Simulation summary

| Formula | Space group | System | Theory | Remark | Volume [Å³/atom] | lab value |
|---|---|---|---|---|---|---|
| BiIn3Te6 | P21/m | - | r2SCAN+rVV10 | - | 36.6 | - |
| Cr<sub>7</sub>Mo | I4/mmm, #139 | +2% (001) biaxial strain | SCAN+rVV10 | - | 12.0 | - |
| Ni<sub>7</sub>Yb<sub>3</sub>B<sub>2</sub> | P6<sub>3</sub>/mmc, #194 | - | r²SCAN | - | 12.8 | - |
| MnCo | P3m1, #156 | -2.4% (10-10) biaxial strain | MEAM (force field) | - | 11.3 | - |
| Ga<sub>2</sub>SbS<sub>4</sub> | I4/m, #87 | - | HSE06 | - | 24.3 | - |
| Pt2Ni3Al5 | C2/m | -1.5% biaxial strain in the (001) plane | GGA-PBEsol | - | 12.6 | - |
| Ag<sub>2</sub>LiMg<sub>3</sub> | P4/mmm, #123 | - | GGA-PBEsol | - | 18.2 | - |
| UCaTl<sub>2</sub>Se<sub>4</sub> | P2/m, #10 | - | r2SCAN+rVV10 | - | 29.3 | - |
| Sr2Au4ZnAl3 | P-4m2 | - | r²SCAN | - | 21.3 | - |
| PdNiSe<sub>4</sub> | P2/m, #10 | - | r2SCAN+rVV10 | - | 19.0 | - |
| tricadmium silicate | P4/nmm, #129 | - | r2SCAN+rVV10 | - | 12.8 | - |
| CN | Pnnm | -1% uniaxial strain along [010] | B3LYP | - | 6.2 | - |
| Mg<sub>3</sub>La<sub>3</sub>Ca<sub>2</sub> | Immm, #71 | - | r²SCAN | - | 34.2 | - |
| PtCoF<sub>6</sub> | R-3, #148 | at 3 gigapascals | HSE06 | - | 12.0 | PtCoF6 (R-3) at ambient pressure: volume = 12.46 Å³/atom (diffraction) |
| Al<sub>2</sub>Zn<sub>3</sub>Ba | Cmcm, #63 | - | r²SCAN | - | 20.5 | - |
| Pt<sub>2</sub>Ir<sub>2</sub>PdV | C2/m, #12 | 1/1 superlattice | HSE06 | - | 14.2 | - |
| AlIrTi<sub>6</sub> | Amm2, #38 | - | r²SCAN | - | 16.3 | - |
| Ga<sub>4</sub>Au<sub>3</sub>Sr<sub>2</sub>Sb | P-4m2, #115 | - | r²SCAN | - | 22.3 | - |
| Li<sub>2</sub>MgSiS<sub>4</sub> | P1, #1 | - | PET-MAD-S 1.6 (machine-learned potential) | - | 20.9 | - |
| PrAgAl3 | I4mm | - | r²SCAN | doubtful: the cell isn't fully relaxed | 20.5 | - |
| Sn<sub>2</sub>Pb<sub>2</sub>AuCs<sub>3</sub> | Pmmn, #59 | - | r2SCAN+rVV10 | - | 42.8 | - |
| PdCs<sub>2</sub>I<sub>6</sub> | I4/mmm, #139 | - | r2SCAN+rVV10 | - | 40.2 | - |
| CuZnAg<sub>8</sub>La<sub>10</sub> | I4/mmm, #139 | - | MACE-MPA-0 (machine-learned potential) | - | 27.6 | - |
| NaAcMg4Zn12N12 | P1 | - | r2SCANh | - | 12.6 | - |
| GaAlGeSiAs2 | P3m1 | - | r²SCAN | - | 22.4 | - |
| PdZn<sub>2</sub>O<sub>4</sub> | Imma, #74 | - | r²SCAN | - | 11.0 | - |
| chalcopyrite copper aluminum diselenide | I-42d, #122 | - | MACE-MPA-0 (machine-learned potential) | - | 22.3 | volume = 21.54 Å³/atom (diffraction) |
| ScCs<sub>3</sub>Sb<sub>2</sub> | Ibam, #72 | - | r2SCAN+rVV10 | - | 46.5 | - |
| Pb<sub>2</sub>MgS<sub>3</sub> | Immm, #71 | - | HSE06 | - | 23.6 | - |
| Cu<sub>3</sub>Mo<sub>4</sub> | Fmmm, #69 | - | r²SCAN | - | 13.9 | - |
| Zn<sub>3</sub>Mg<sub>2</sub>O<sub>5</sub> | I-4m2, #119 | at 6 gigapascals | rigid-ion Morse (force field) | - | 11.4 | - |
| AlMnFe<sub>2</sub> | F-43m, #216 | - | r²SCAN | - | 12.6 | - |